[PBEsol] Ga2AlP2As [I-4m2, tetragonal]: transverse speed of sound in a polycrystal = 3.443 km/s, elastic Debye temperature = 412.2 K
[r²SCAN] WGe [P-6m2, hexagonal]: resistivity at 300 K = 14 μΩ cm
[PBEsol] half-Heusler ScNiSb [F-43m], at 7.5 GPa: lowest optical phonon at the zone centre (negative if imaginary) = 226.3 cm⁻¹, mean lattice thermal conductivity at 300 K = 22.09 W/(m K), mean lattice thermal conductivity at 300 K with a single isotope of each element = 22.96 W/(m K) [experimental value: ScNiSb (F-43m) at ambient pressure: thermal conductivity = 8.1 W/(m K) (295 K, measured total)]
[r²SCAN] Y5Pd2In4 [Pbam, orthorhombic]: density = 6.91 g/cm³, energy above competing phases = -1 meV/atom, cohesive energy = 4.29 eV/atom, states at Fermi level = 0.58 per eV per atom
[EAM (force field)] hcp Ru [P63/mmc], at 3 GPa (remark: without LO-TO splitting): top optical phonon = 314 cm⁻¹
[GLLB-SC] vacancy-ordered double perovskite cesium hexachlorostannate (remark: doubtful): hole mass (harmonic mean over directions) = 2.080 m_e
[r2SCAN+rVV10] Y3Ag2Hg3 [P-62m]: energy of formation = -0.4 eV per atom
[PBE] Cs2Zn3S4 [Ibam, orthorhombic]: energy of formation = -1.0 eV per atom
[r2SCAN+U] CsNiF4 [P4/mbm, tetragonal]: density = 4.70 g/cm³
[r²SCAN] LiB2F7 [C2/m, monoclinic]: density = 2.23 g/cm³, energy above competing phases = 6 meV/atom, cohesive energy = 5.11 eV/atom
[PBEsol] niobium monoxide [Pm-3m, cubic]: calculated band gap = 0.0 eV [experimental value: band gap = 0 eV (a metal, no gap)]
[r²SCAN] ScNb7 [Im-3m, cubic]: energy of formation = 0.1 eV per atom
[PBEsol] Ca2Pt2Si [C2/c, monoclinic]: net moment = 0.0 μB per atom
[r²SCAN] KZn2O(BO3) [R3, rhombohedral]: energy of formation = -2.0 eV per atom
[HSE06@PBE] scheelite-type lead molybdate: calculated band gap = 3.8 eV
[r²SCAN] HfInB [P-3m1], no spin: density = 10.32 g/cm³, cohesive energy = 5.56 eV/atom, states at Fermi level = 0.47 per eV per atom